First-principles data

Q: What does DFT-r2SCAN give for LaScGe (Pnma)?
A: The incompressibility is 65 GPa.

Task: estimate the DFT-r2SCAN result for Cr4ZnC2As (P-6m2).
Answer: incompressibility 133 GPa

Task: estimate the DFT-r2SCAN result for Y4Cu3In (Pmm2).
Answer: incompressibility 68 GPa

Q: What does r2SCAN+rVV10 give for Nd2AgSe (R-3m)?
A: The incompressibility is 68 GPa.

Task: estimate the r2SCAN+rVV10 result for Ta2NiSe4S2 (C2/m).
Answer: incompressibility 45 GPa

Task: estimate the DFT-r2SCAN result for NbCoRu2 (Amm2).
Answer: incompressibility 240 GPa

Q: What does DFT-r2SCAN give for ScF3 (P6322)?
A: The incompressibility is 43 GPa.
In the lab, ScF3 (Pm-3m) shows a bulk modulus of 61 GPa (290 K, neutron powder diffraction).

Task: estimate the r2SCAN+rVV10 result for C14H15NO3S (P21).
Answer: incompressibility 12 GPa

Q: What does DFT-r2SCAN give for Sc2O2Se (P63/mmc)?
A: The incompressibility is 138 GPa.

Task: estimate the r2SCAN+rVV10 result for PbSnSe3 (Pnma).
Answer: incompressibility 53 GPa

Task: estimate the DFT-r2SCAN result for Zr6N (P-31m).
Answer: incompressibility 111 GPa

Q: What does DFT-r2SCAN give for BaAs2P (C2/m)?
A: The incompressibility is 41 GPa.

Q: What does DFT-r2SCAN give for LaRh2Si2 (P4/nmm)?
A: The incompressibility is 151 GPa.

Q: What does MACE-MPA-0 (machine-learned potential) give for MgZn2In2O6 (R3m)?
A: The incompressibility is 123 GPa.

Task: estimate the DFT-r2SCAN result for SrLaPd4Sn2 (P-6m2).
Answer: incompressibility 65 GPa

Task: estimate the r2SCAN+rVV10 result for SrAgSbSe3 (P21/m).
Answer: incompressibility 43 GPa

Q: What does DFT-r2SCAN give for DyS2 (P4/nmm)?
A: The incompressibility is 100 GPa.

Task: estimate the DFT-PBEsol result for Zn3CdSSeTe2 (Cm).
Answer: incompressibility 56 GPa

Q: What does DFT-r2SCAN give for Ba3IrAu (P21/m)?
A: The incompressibility is 23 GPa.

Q: What does MACE-MPA-0 (machine-learned potential) give for CaPd2Al (Pmmn)?
A: The incompressibility is 44 GPa.

Q: What does DFT-r2SCAN give for SrCoSi (P4/nmm)?
A: The incompressibility is 42 GPa.

Q: What does DFT-r2SCAN give for Bi6CoO12 (P-1)?
A: The incompressibility is 70 GPa.

Task: estimate the DFT-r2SCAN result for BaNbO2N (P4mm).
Answer: incompressibility 105 GPa

Task: estimate the DFT-r2SCAN result for In2Ge2O7 (Fd-3m).
Answer: incompressibility 229 GPa